{"compound": "SrCa2Mg6N6", "space_group": "P-3m1", "method": "r²SCAN with independent particles and HSE06's gap, where absorption reaches 1 per μm", "E(α = 1 μm⁻¹) [eV]": 3.15}
{"compound": "LiCdGa", "space_group": "Cmcm", "method": "DFT-r2SCAN", "density [g/cm^3]": 5.96, "E_coh [eV per atom]": 2.02, "electronic density of states at the Fermi level N(E_F) [per eV per atom]": 0.29}
{"compound": "Na2CdSn", "space_group": "P63/mmc", "method": "r²SCAN+rVV10", "atomic volume [Å^3/atom]": 26.7, "lab value": "volume = 27.25 Å³/atom (diffraction)"}
{"compound": "Sr2NF (strontium nitride fluoride)", "space_group": "R-3m", "method": "r²SCAN+rVV10", "density [g/cm^3]": 4.67, "decomposition energy (negative if stable) [meV atom⁻¹]": -67, "E_coh [eV per atom]": 4.52}